First-principles data

| crystal | symmetry | system | theory | remark | computed bandgap energy [eV] | lab value |
|---|---|---|---|---|---|---|
| NaLi2SbCl8 | P-1 | - | DFT-HSE06 | - | 2.4 | - |
| Ga7P2N4Sb | R3m | - | DFT-HSE06 | - | 0.0 | - |
| CdRuNi2C | P4/mmm | +4.5% uniaxial strain along [100], other dimensions held | DFT-r2SCAN | - | 0.0 | - |
| lanthanum aluminum selenide (LaAlSe2) | Cm | under 1.5 GPa pressure | r²SCAN0 | doubtful | 1.6 | - |
| Zn-Zr-In compound ZnZr4In5 | P4/mmm | lattice parameters set to MgZr4In5 values | DFT-PBEsol | - | 0.0 | - |
| B3P2S | R-3m | - | HSE06+D3 | - | 0.1 | - |
| strontium yttrium aluminum oxide (Sr6Y2Al4O15) | C2 | - | GW (G0W0 from r²SCAN) | - | 6.6 | - |
| yttrium lutetium nickel antimonide (YLuNi2Sb2) | P-4m2 | 1/1 superlattice | TPSSh | - | 0.5 | - |
| PdSn2 | I4/mcm | - | MS1 | - | 0.0 | PdSn2 (I41/acd): band gap 0 eV (a metal, no gap) |
| o'-diphosphorus pentoxide | - | - | GW (G0W0 from r²SCAN) | - | 9.4 | P2O5 (amorphous): optical gap 8.6 eV (UV absorption edge) |
| Na2MnGe2Se6 | I4/mcm | - | DFT-r2SCAN | - | 1.6 | optical gap 1.93 eV (an indirect gap, at an unstated temperature, by UV-vis-NIR spectroscopy) |
| p-chloranil (C6Cl4O2) | - | ε_biax = +1.5% in the (001) plane, all other strains zero | GAM | - | 1.6 | - |
| wurtzite zinc(II) oxide | P6_3mc | +1.2% (10-10) biaxial strain | DFT-HSE06 | - | 2.4 | unstrained ZnO (wurtzite, P63mc): band gap 3.37 eV (bulk) |
| copper cadmium hafnium selenide (Cu2CdHfSe4) | Aem2 | - | evGW0@r²SCAN | - | 0.6 | - |
| Ga4AlN5 | I-4m2 | - | mBJ | - | 3.2 | Al0.2Ga0.8N (alloy, P63mc): optical gap 3.88 eV (film, 298 K, n-type, on sapphire, transmission cut-off near 320 nm, optical transmission) |
| Mo-Rh compound Mo3Rh5 | Amm2 | - | rVV10 | - | 0.0 | - |